Crystal  Space group  Case  Method  Calculated energy band gap [eV]  experiment
YGaN2  P3m1  -  PBEsol  0.92  -
CO2  P42/mnm  -  HSE12  8.84  -
beta-BeO  -  -  DD-r2SCANH  11.30  BeO (wurtzite, P63mc): band gap = 10.6 eV
Pd6Ag5Zn  Immm  -  r²SCAN  0.00  -
RhNiAl2  Cm  -  PBEsol  0.00  -
EuMg2Al2N4  Cm  -  HSE06  1.91  -
La2GaAl  P21/m  -  r²SCAN  0.00  -
Ag2Mo2O7  P-1  -  HSE06  3.02  band gap = 2.63 eV (diffuse reflectance)
V2O5  C2/m  -  HSE06  3.14  V2O5 (Pmmn): band gap = 2.23 eV
hexagonal LiO  P63/mmc  -  HSE06  4.44  optical gap = 3.0 eV (powder, 295 K, UV/Vis diffuse reflectance)
CoPd  Cmcm  -  r²SCAN  0.00  Pd0.5Co0.5 (alloy): band gap = 0 eV (metallic, no gap)
Pd3Cu  -  (0001) film, about 9 Å thick  r²SCAN  0.00  -